Computed values

## V2HfTe4 (space group C2/m)
DFT-HSE06 results
remark: not the ground state
largest local spin magnetic moment μ_spin: 2.516 Bohr magnetons

## FrMnBi (space group P4/nmm)
DFT (LDA) results
largest local spin magnetic moment μ_spin: 3.807 Bohr magnetons

## InPt2Cr (space group P4/mmm), +2.4% (001) biaxial strain
DFT-r2SCAN results
largest local spin magnetic moment μ_spin: 3.826 Bohr magnetons
average in-plane stress (σ_xx + σ_yy)/2 (tensile > 0): 3.594 GPa

## VHfF6 (space group Fm-3m)
DFT-PBEsol results
largest local spin magnetic moment μ_spin: 2.155 Bohr magnetons

## Bi3CuMn5 (space group P63/mcm)
DFT-PBE results
largest local spin magnetic moment μ_spin: 3.440 Bohr magnetons

## VMgO2 (space group C2/m)
LDA+U results
remark: doubtful: differences from other cells or methods may come from unequal k-meshes, smearings or other settings
largest local spin magnetic moment μ_spin: 2.142 Bohr magnetons

## pyroxene MnNaGe2O6
DFT-r2SCAN results
largest local spin magnetic moment μ_spin: 3.459 Bohr magnetons
lab value: ordered moment 1.92 μB (for Mn, 3 K, neutron powder diffraction)

## Mn2GeI6 (space group P-31m)
PBEsol+SOC results
remark: not the ground state
largest local spin magnetic moment μ_spin: 4.338 Bohr magnetons
magnitude of the largest atomic orbital magnetic moment: 0.027 Bohr magnetons

## V2CuO6 (space group P-1), -1% [001] uniaxial strain
r2SCAN+rVV10 results
largest local spin magnetic moment μ_spin: 0.676 Bohr magnetons
lab value: unstrained V2CuO6 (triclinic, P-1): ordered moment 0.7 μB (for Cu, 0 K, powder neutron diffraction with NMR extrapolation)